crystal & space group & case & theory & remark & result & lab value \\
\hline
calcite CaCO3 & R-3c & - & HSE06@PBE & - & calculated min. direct gap 7.397 eV & - \\
HF with O=C(O)C(Cl)(Cl)Cl, 210 °C, 500 Pa & - & - & PBE-D3 & the pressure is the additive's, beside 1,000 Pa of HF & energy of the helper-mediated transition state (TS) on nitride -0.63 eV; branching fraction of the additive-assisted channel in nitride etching 0.43; oxide TS energy (with additive) 0.00 eV; log (base 10) of the selectivity factor for nitride 3.79 & - \\
YGaI & P-3m1 & - & r2SCAN, for the best-conducting or the mean polarisation & - & photon energy for an interband contribution of 1 to the imaginary permittivity (light polarized along the best-conducting direction or polarization-averaged) 0.62 eV & - \\
NbN & P-6m2 & - & r2SCAN & - & volume per atom 11 Å³/atom & NbN (Fm-3m): volume = 10.57 Å³/atom (diffraction) \\
Ni4Be2BiTe & P4/nmm & - & r2SCAN+rVV10 & - & net magnetization 0.0 μ_B/atom & - \\
hafnium zirconium selenide HfZrSe$_{4}$ & #13 & freestanding sheet, 2-layer slab & r2SCAN+D3(BJ) & - & energy of cleavage 0.4 J/m² & - \\
SnGeSe$_{4}$ & #12 & freestanding sheet, 1 monolayer & PBE+D3(BJ) & - & energy of cleavage 0.4 J/m² & - \\
eta-carbide Fe$_{3}$W$_{3}$C & - & double counting: fixed, kelvin: 600 & PBEsol+DMFT at 600 K with a fixed double counting, paramagnetic & - & paramagnetic DMFT band gap 0.0 eV; DFT+DMFT mass enhancement factor 1.7; Sommerfeld coefficient γ per formula unit from DMFT 31.0 mJ/(mol K²); maximum persistent local moment μ$_{loc}$ (one Cartesian component, paramagnetic DMFT) 0.8 Bohr magnetons; largest DMFT instantaneous on-site magnetic moment (z component) 2.02 Bohr magnetons & - \\
ZrWN & P3m1 & - & WC & - & volume per atom 14 Å³/atom & - \\
copper gallium selenide CuGaSe$_{2}$ & #8 & - & PBE+rVV10L & - & calculated band-gap energy 0.0 eV & CuGaSe2 (chalcopyrite, I-42d): band gap = 1.63 eV (298 K) \\
NiB$_{2}$O$_{4}$ & #15 & - & PBE+U & - & ρ$_{calc}$ 4.29 g/cm³ & - \\
W$_{2}$CSi & #25 & - & SCAN & - & electronic density of states near the Fermi level (within about 0.2 eV) 0.449 states/eV per atom; mean Fermi velocity ⟨v$_{F}$⟩ 3.625 10⁵ m/s & - \\
Zr2Mo2CN & I-4m2 & - & PBEsol & - & (ρλ)_c 19.61 10⁻¹⁶ Ω m²; ν$_{H}$ 0.309; longitudinal wave speed c$_{L}$ in a polycrystal 6.085 km s⁻¹; transverse elastic wave velocity in the polycrystal 3.200 km s⁻¹; elastic Debye temperature θ$_{D}$ 441.2 K & - \\
lead aluminum telluride PbAl$_{2}$Te$_{3}$ & #164 & - & rVV10 & - & ρ$_{calc}$ 5.21 g/cm³; density of states at the Fermi level 0.13 per eV per atom & - \\
GaCa$_{2}$SbO$_{6}$ & #14 & - & r2SCAN & - & effective hole mass m$_{h}$* along the direction of largest mass 3.24 m0; energy separation between the highest and second-highest valence bands at the VBM k-point 0.00 eV; closest approach in energy of the next band to the lowest conduction band in the vicinity of the CBM 2.30 eV; minimum splitting between the top two valence bands near the VBM 0.00 eV; abs(E$_{c}$↑ − E$_{c}$↓) 0.00 eV; energy separation between the VBM and the opposite-spin valence band edge 0.00 eV & - \\
LiRuGa2 & P4/mmm & - & anisotropic Eliashberg theory in PBEsol & - & superconducting critical temperature T$_{c}$ (anisotropic Migdal–Eliashberg) 0.0 K & - \\
CuAl$_{4}$ intermetallic & #87 & - & PBEsol & - & ρ$_{ph}$(300 K) in the ab plane 5.418 μΩ·cm; c-axis ρ$_{e}$-ph at 300 K 4.499 μΩ·cm; EPC constant λ 0.457; electron MFP at 300 K 14.07 nm & - \\
OsCs$_{2}$I$_{6}$ & #139 & - & r2SCAN & - & ρ$_{calc}$ 5.21 g/cm³; energy above the convex hull of competing phases 45 meV per atom; cohesive energy per atom 2.70 eV/atom & - \\
tantalum tungsten molybdenum carbide TaWMoC$_{2}$ & #160 & - & PBEsol & - & volume per atom 12 Å³/atom & - \\
calcite-type AlBO$_{3}$ & #167 & - & PET-OMat-S (machine-learned potential) & - & isotropic shear modulus μ (Hill approximation) 125.6 GPa; VRH-averaged elastic modulus E 311.4 GPa; elastic tensor component C$_{11}$ 471.2 GPa; elastic tensor component C$_{12}$ 139.6 GPa; elastic tensor component C$_{13}$ 85.95 GPa; elastic tensor component C$_{33}$ 294.1 GPa & - \\
calcium palladium silicide CaPd$_{2}$Si$_{2}$ & #139 & - & PBEsol & - & compression modulus 117 GPa & - \\
ScNi intermetallic & #221 & - & PBEsol with the coupling to phonons & - & linear specific heat coefficient 3.99 mJ/(mol K²) & - \\
8H-SiC & #186 & -0.8% (0001) biaxial strain & HSE06@PBE & - & calculated min. direct gap 3.883 eV & unstrained SiC (3C, F-43m): smallest direct gap = 6.0 eV (298 K) \\
strontium yttrium hydride Sr$_{2}$YH$_{7}$ & #44 & - & r2SCAN+rVV10 & - & formation energy from the elements -0.7 eV/atom & - \\
Rb2LiGaF6 & Fm-3m & - & evGW0 & - & calculated band-gap energy 11.7 eV & - \\
zirconium hafnium carbide Zr$_{2}$HfC$_{3}$ & #164 & - & PBEsol & - & ρ$_{ph}$(300 K) in the ab plane 15.91 μΩ·cm; c-axis ρ$_{e}$-ph at 300 K 15.48 μΩ·cm; EPC constant λ 0.175; electron MFP at 300 K 22.27 nm & - \\
TaRhW$_{2}$ intermetallic & #123 & - & r2SCAN & - & volume per atom 16 Å³/atom & - \\
MnCa$_{2}$SbO$_{6}$ & #11 & - & a test of r2SCAN+U's magnetic order (no splitting calculated) & - & average altermagnetic spin splitting (HSE06) 0.000 eV & - \\
vacancy-ordered double perovskite TiCs$_{2}$Cl$_{6}$ & - & - & r2SCAN & - & ρ$_{calc}$ 3.174 g/cm³; average nearest-neighbor distance ⟨d$_{NN}$⟩ 2.645 Å; unit cell dimension a 10.33 Å; mean Ti-site bond distance (CN = 6) 2.356 Å & density = 3.28 g/cm³ (298 K), a = 10.24 Å \\
AlB2-type NbB$_{2}$ & #191 & +1% [11$\bar{2}$0] uniaxial strain & PET-MAD-S 1.6 (machine-learned potential) & - & min. optical phonon freq. at Γ (imag. as negative) 391.2 1/cm & - \\
AlLiAs$_{2}$O$_{7}$ & #5 & - & HSE06 & - & calculated minimum direct band gap 5.73 eV; ρ$_{calc}$ 4.13 g/cm³; energy above the convex hull of competing phases 4 meV per atom & AlLiAs2O7 (monoclinic): density = 4.146 g/cm³ (calculated from lattice parameters, X-ray) \\
strontium niobium nitride SrNbN$_{2}$ & #166 & NM calculation & PBE & - & compression modulus 176 GPa & - \\